Calculated properties

VZnAl₂ (space group P4/mmm) was studied in r2SCAN, where its ωp equals 3.70 eV, its rms electron group velocity at EF equals 4.72 ×10⁵ m/s, its ρ·λ equals 18.3 ×10⁻¹⁶ Ω m², its minimum plasma energy ħω_p equals 3.44 eV, its highest plasma frequency ωp in any direction equals 3.82 eV and its ρλ along the most favorable axis equals 16.6 ×10⁻¹⁶ Ω m².
Within r2SCAN, Ba3RhIn (space group Pm) is found to have an ωp of 1.54 eV, an rms electron group velocity at EF of 2.17 ×10⁵ m/s, a ρ·λ of 49.3 ×10⁻¹⁶ Ω m², a minimum plasma energy ħω_p of 1.31 eV, a highest plasma frequency ωp in any direction of 1.66 eV and a ρλ along the most favorable axis of 43.1 ×10⁻¹⁶ Ω m².
Within r2SCAN+rVV10, Rb3CaCe2S6 (space group C2/m) is found to have an ωp of 0.13 eV, an rms electron group velocity at EF of 0.11 ×10⁵ m/s, a ρ·λ of 375 ×10⁻¹⁶ Ω m², a minimum plasma energy ħω_p of 0.02 eV, a highest plasma frequency ωp in any direction of 0.19 eV and a ρλ along the most favorable axis of 170 ×10⁻¹⁶ Ω m².
Within r2SCAN+rVV10, CaLa₂InN (space group P4/mmm) is found to have an ωp of 1.81 eV, an rms electron group velocity at EF of 3.41 ×10⁵ m/s, a ρ·λ of 54.1 ×10⁻¹⁶ Ω m², a minimum plasma energy ħω_p of 1.73 eV, a highest plasma frequency ωp in any direction of 1.85 eV and a ρλ along the most favorable axis of 52.0 ×10⁻¹⁶ Ω m².
Within r2SCAN, Hf₂Al₆Si (space group C2/m) is found to have an ωp of 4.55 eV, an rms electron group velocity at EF of 5.71 ×10⁵ m/s, a ρ·λ of 14.7 ×10⁻¹⁶ Ω m², a minimum plasma energy ħω_p of 3.73 eV, a highest plasma frequency ωp in any direction of 5.03 eV and a ρλ along the most favorable axis of 12.2 ×10⁻¹⁶ Ω m².
Within r2SCAN, Sc₂TiGaC (space group P4/mmm) is found to have an ωp of 2.95 eV, an rms electron group velocity at EF of 3.50 ×10⁵ m/s, a ρ·λ of 19.9 ×10⁻¹⁶ Ω m², a minimum plasma energy ħω_p of 2.82 eV, a highest plasma frequency ωp in any direction of 3.20 eV and a ρλ along the most favorable axis of 17.3 ×10⁻¹⁶ Ω m².
CoPd3Te8 (space group C2/m) was studied in r2SCAN+rVV10, where its ωp equals 3.49 eV, its rms electron group velocity at EF equals 5.80 ×10⁵ m/s, its ρ·λ equals 26.3 ×10⁻¹⁶ Ω m², its minimum plasma energy ħω_p equals 2.87 eV, its highest plasma frequency ωp in any direction equals 3.98 eV and its ρλ along the most favorable axis equals 21.8 ×10⁻¹⁶ Ω m².
Ba₃ZnSn₃ (space group C2/m) was studied in r2SCAN, where its ωp equals 0.97 eV, its rms electron group velocity at EF equals 3.26 ×10⁵ m/s, its ρ·λ equals 180 ×10⁻¹⁶ Ω m², its minimum plasma energy ħω_p equals 0.71 eV, its highest plasma frequency ωp in any direction equals 1.25 eV and its ρλ along the most favorable axis equals 117 ×10⁻¹⁶ Ω m².
Within r2SCAN, MgRh3B (space group Pm-3m) is found to have an ωp of 4.42 eV, an rms electron group velocity at EF of 4.03 ×10⁵ m/s and a ρ·λ of 10.6 ×10⁻¹⁶ Ω m².
Within r2SCAN, La₂Ir₄Ge₃Sb (space group P4̄m2) is found to have an ωp of 3.55 eV, an rms electron group velocity at EF of 5.17 ×10⁵ m/s, a ρ·λ of 20.5 ×10⁻¹⁶ Ω m², a minimum plasma energy ħω_p of 1.41 eV, a highest plasma frequency ωp in any direction of 4.23 eV and a ρλ along the most favorable axis of 14.5 ×10⁻¹⁶ Ω m².
Within r2SCAN, Nb (space group Fddd) is found to have an ωp of 7.75 eV, an rms electron group velocity at EF of 6.29 ×10⁵ m/s, a ρ·λ of 5.40 ×10⁻¹⁶ Ω m², a minimum plasma energy ħω_p of 7.01 eV, a highest plasma frequency ωp in any direction of 8.79 eV and a ρλ along the most favorable axis of 4.37 ×10⁻¹⁶ Ω m². As measured, Nb (Im-3m) has a plasma energy of 7.21 eV (from infrared Drude fit, optical) and a product of resistivity and mean free path of 3.7 10⁻¹⁶ Ω m² (the empirical constant of Goodman and Kuhn).
Within r2SCAN, Fe₆RhIr₃ (space group P2₁/m) is found to have an ωp of 4.43 eV, an rms electron group velocity at EF of 4.75 ×10⁵ m/s, a ρ·λ of 16.5 ×10⁻¹⁶ Ω m², a minimum plasma energy ħω_p of 4.32 eV, a highest plasma frequency ωp in any direction of 4.56 eV and a ρλ along the most favorable axis of 15.9 ×10⁻¹⁶ Ω m².
Within r2SCAN, CaMgPt₂ (space group Pmmm) is found to have an ωp of 6.26 eV, an rms electron group velocity at EF of 10.6 ×10⁵ m/s, a ρ·λ of 13.9 ×10⁻¹⁶ Ω m², a minimum plasma energy ħω_p of 5.21 eV, a highest plasma frequency ωp in any direction of 7.19 eV and a ρλ along the most favorable axis of 10.8 ×10⁻¹⁶ Ω m².
La₂ZnAl₃ (space group P6₃/mmc) was studied in r2SCAN, where its ωp equals 3.41 eV, its rms electron group velocity at EF equals 4.97 ×10⁵ m/s, its ρ·λ equals 22.0 ×10⁻¹⁶ Ω m², its minimum plasma energy ħω_p equals 2.98 eV, its highest plasma frequency ωp in any direction equals 4.14 eV and its ρλ along the most favorable axis equals 15.0 ×10⁻¹⁶ Ω m².
BaSr₂Mg₃ (space group P4/mmm) was studied in r2SCAN, where its ωp equals 3.73 eV, its rms electron group velocity at EF equals 5.03 ×10⁵ m/s, its ρ·λ equals 20.0 ×10⁻¹⁶ Ω m², its minimum plasma energy ħω_p equals 3.34 eV, its highest plasma frequency ωp in any direction equals 3.91 eV and its ρλ along the most favorable axis equals 17.9 ×10⁻¹⁶ Ω m².
Hf₃ZrN₂ (space group C2/m) was studied in r2SCAN, where its ωp equals 3.36 eV, its rms electron group velocity at EF equals 3.05 ×10⁵ m/s, its ρ·λ equals 14.7 ×10⁻¹⁶ Ω m², its minimum plasma energy ħω_p equals 2.84 eV, its highest plasma frequency ωp in any direction equals 3.62 eV and its ρλ along the most favorable axis equals 13.0 ×10⁻¹⁶ Ω m².